First-principles data

Calculations on hole transport in orthorhombic Rb$_{2}$TeSe$_{2}$ (Cmc2$_{1}$) with HSE06 + spin-orbit coupling yield a Seebeck coefficient S at T = 300 K and doping concentration 1e+18 cm⁻³ of 570 μV/K, a Seebeck coefficient S at T = 300 K and doping concentration 1e+19 cm⁻³ of 374 μV/K, a Seebeck coefficient S at T = 300 K and doping concentration 1e+20 cm⁻³ of 193 μV/K and a Seebeck coefficient S at T = 300 K and doping concentration 1e+21 cm⁻³ of 63 μV/K.

Calculations on BeAlVO4 (P4122) with r2SCAN yield a max. atomic moment of 1.48 μB, a magnetization of 0.00 T and an energy change from FM to the most stable non-FM ordering of -3 meV per magnetic atom.

With r²SCAN with HSE06's shift, we obtain for amorphous indium hafnium oxide (In$_{0.74}$Hf$_{0.26}$O$_{1.63}$) (remark: a learned potential made the glass) a RI at 633 nm of 2.101.

With r2SCAN, we obtain for monoclinic LiMn$_{2}$Al$_{8}$ (P2$_{1}$/c) a max. atomic moment of 2.75 μB, a magnetization of 0.00 T, an unsigned degree of spin polarisation at E$_{F}$ of 0.00 % and an energy change from FM to the most stable non-FM ordering of -13 meV per magnetic atom.

Calculations on cubic La$_{2}$Pd$_{2}$O$_{7}$ (Fd-3m) with r2SCAN yield a wavenumber of the most intense infrared band of 522 cm-1, an absolute infrared intensity of the most intense band of 4290 km/mol, a total infrared intensity of 7685 km/mol and a highest LO frequency of the IR-active modes of 587 cm-1.

Calculations on MnInF6 (P-1) with r²SCAN+U yield a number of electrons in occupied 2p states per F atom of 5.6 and an occupied F 2p band center relative to the valence band maximum of -3.71 eV.

With HSE06, we obtain for the silicon-silicon pair (SiHf–SiHf) in zircon-type HfSiO$_{4}$ (remark: some electrons of Si_Hf–Si_Hf(-4) may be the host's own; Si_Hf–Si_Hf(-4) may not be converged) a net magnetic moment of the defect with charge -4 of 0 μB.

Experiment gives BaPr2PdO5 (P4/mbm) a volume of 15.03 Å³/atom (diffraction). Calculations on tetragonal BaPr$_{2}$PdO$_{5}$ (P4/mbm) with r2SCAN yield a mean atomic volume of 15.3 Å³ per atom.

Calculations on trigonal TlSrUCl$_{6}$ (P-31c) with HSE06 yield a calculated band gap of 3.11 eV.

With MACE-MPA-0 (machine-learned potential), we obtain for hexagonal NbCuAg (P6$_{3}$/mmc) a lowest optical-branch frequency at the BZ center (negative for an imaginary mode) of 51.22 cm-1.

Calculations on cubic Ru$_{2}$AlSn (Fm-3m) with r2SCAN yield an absorptive part of the interband relative permittivity at 0.5 eV of 16, an absorptive part of the interband relative permittivity at 0.75 eV of 5.3, an absorptive part of the interband relative permittivity at 1 eV of 2.5, an absorptive part of the interband relative permittivity at 1.25 eV of 1.9, an absorptive part of the interband relative permittivity at 1.5 eV of 3.2 and an absorptive part of the interband relative permittivity at 2 eV of 9.7.

Calculations on a substitutional aluminum impurity at the zinc site (AlZn) in monoclinic CuZnGaSe$_{3}$ (Cm) with DD-RSH-CAM yield a (+/0) thermodynamic transition level above the valence band edge of 1.71 eV and a (+/0) thermodynamic transition level below the conduction band edge of 0.01 eV.

With r2SCAN, we obtain for monoclinic Sc$_{2}$Rh$_{2}$Ga$_{3}$ (C2/m) a maximum ρλ over the transport axes of 18.3 ×10⁻¹⁶ Ω m².

With HSE06, we obtain for triclinic C$_{34}$H$_{26}$ (P-1) a calculated E$_{g}$^dir of 3.12 eV and a calculated fundamental gap including spin–orbit effects of 3.00 eV.

With r2SCAN, we obtain for orthorhombic Ce$_{3}$RhPt$_{2}$InPb$_{2}$ (Amm2) a Drude plasma frequency of 2.15 eV, a Fermi velocity v$_{F}$ (rms) of 1.96 ×10⁵ m/s, a ρ$_{0}$ × λ of 26.9 ×10⁻¹⁶ Ω m², a smallest intraband plasma frequency of 1.57 eV, a maximum Drude plasma frequency of 2.92 eV and a ρλ product along the best axis of 14.1 ×10⁻¹⁶ Ω m².

Calculations on orthorhombic MgNi$_{2}$P (Pnma) with r2SCAN yield a total magnetic moment per atom of 0.00 μB per atom.

Calculations on the LaTe/AlN(0001) interface with r²SCAN with HSE06 band edges (remark: this method failed its lab check) yield an electron Schottky barrier of 0.77 eV and a hole Schottky barrier of 4.84 eV.

Calculations on rhombohedral Hf$_{2}$V$_{3}$Al (R-3m) with r2SCAN yield an average partial charge on hafnium by Bader partitioning of 0.96 e, an average partial charge on vanadium by Bader partitioning of -0.38 e and an average partial charge on aluminum by Bader partitioning of -0.79 e.

With r2SCAN, we obtain for hexagonal YRh$_{3}$Ga$_{2}$ (P6/mmm) (remark: doubtful) an average DOS within approximately ±0.2 eV of the Fermi level of 0.550 states/eV per atom.

Calculations on orthorhombic Co$_{2}$(TeO$_{3}$)F$_{2}$ (Pnma) with r²SCAN+U yield a paramagnetic Curie–Weiss temperature of -39 K.

With r²SCAN+rVV10 with HSE06 band edges, we obtain for BaNiO₃ (112̄0) with a ZnWO₄ (010) overlayer a valence band lineup (ZnWO$_{4}$ measured from BaNiO$_{3}$) of 0.0389 eV and a conduction band lineup (ZnWO$_{4}$ measured from BaNiO$_{3}$) of 1.19 eV.

Calculations on triclinic In$_{2}$Ga$_{2}$Al$_{2}$SbAs$_{5}$ (P1) with HSE06 yield a crystal density of 4.969 g/cc, an average nearest-neighbor distance of 2.506 Å, a lattice parameter a of 7.209 Å, a b of 7.215 Å, a lattice constant c of 7.218 Å and a mean nearest-neighbour (NN) distance of arsenic for a coordination number of 4 of 2.533 Å.

With r2SCAN, we obtain for orthorhombic La$_{2}$Cu$_{2}$Ga (Immm) an absorptive part of the interband relative permittivity at 0.5 eV of 63, an absorptive part of the interband relative permittivity at 0.75 eV of 47, an absorptive part of the interband relative permittivity at 1 eV of 39, an absorptive part of the interband relative permittivity at 1.25 eV of 38, an absorptive part of the interband relative permittivity at 1.5 eV of 35 and an absorptive part of the interband relative permittivity at 2 eV of 21.

Calculations on La2CoCu3Ge4 (P-4m2) with r2SCAN yield a number of electrons in occupied 3d states per Cu atom of 9.7, a band center ε_3d − E$_{F}$ of occupied Cu states of -3.55 eV, a number of electrons in occupied 4s states per Ge atom of 1.5, a band center ε_4s − E$_{F}$ of occupied Ge states of -8.70 eV, a number of electrons in occupied 4p states per Ge atom of 3.1 and a band center ε_4p − E$_{F}$ of occupied Ge states of -3.09 eV.

Calculations on orthorhombic CdZrO$_{3}$ (Pnma) with MACE-MPA-0 (machine-learned potential) yield an isotropic shear modulus μ (Hill approximation) of 64.94 GPa, a VRH-averaged elastic modulus E of 171.8 GPa, a ν$_{H}$ of 0.323, a v$_{L}$ (polycrystal) of 6.251 km/s, a S-wave velocity of the polycrystalline material of 3.197 km/s and a Debye temperature (elastic) of 451.7 K.

Calculations on Zr2TeSe2 (C2/c) with r2SCAN yield a Drude plasma frequency of 3.25 eV, a Fermi velocity v$_{F}$ (rms) of 4.22 ×10⁵ m/s, a ρ$_{0}$ × λ of 21.3 ×10⁻¹⁶ Ω m², a smallest intraband plasma frequency of 2.41 eV, a maximum Drude plasma frequency of 4.04 eV and a ρλ product along the best axis of 14.6 ×10⁻¹⁶ Ω m².

With r2SCAN, we obtain for AcO(NO3) (Pmmn) an average partial charge on actinium by Bader partitioning of 2.34 e, an average partial charge on nitrogen by Bader partitioning of 0.92 e and an average partial charge on oxygen by Bader partitioning of -0.82 e.

With HSE06, we obtain for the (001) surface of tetragonal K$_{2}$MnF$_{4}$ (I4/mmm) (F-terminated, with K beneath, from the bulk band edges) a surface ionization energy of 4.94 eV.

Calculations on MoAgNi2 (Pmm2) with revTPSS yield a calculated band gap of 0.00 eV.

With r²SCAN with HSE06 band edges, we obtain for a substitutional nitrogen impurity at the oxygen site (NO) in tetragonal Ba$_{3}$Hf$_{2}$O$_{7}$ (I4/mmm) (8g site at (0, 0.5, 0.1)) (remark: further charges may be stable) a number of unpaired electrons in the +3 charge state of 2, a number of unpaired electrons in the +2 charge state of 1, a number of unpaired electrons in the 0 charge state of 1 and a number of unpaired electrons in the -1 charge state of 0.00.

Calculations on YIr3Si2 (P6/mmm) with r2SCAN (remark: metallic, and in good metals electrons carry most of the heat) yield a ratio of bulk modulus to shear modulus of 1.77, a v$_{l}$ of 5.64 km/s, a transverse elastic wave velocity v$_{t}$ of 3.20 km/s, a mean sound speed of 3.56 km/s, a T$_{Debye}$ of 419 K and a lower limit of lattice thermal conductivity of 1.0 W/mK.

With r2SCAN, we obtain for MnNi3 (Pmmm) an avg. Im ε$_{inter}$ for λ from 800 to 2500 nm of 29.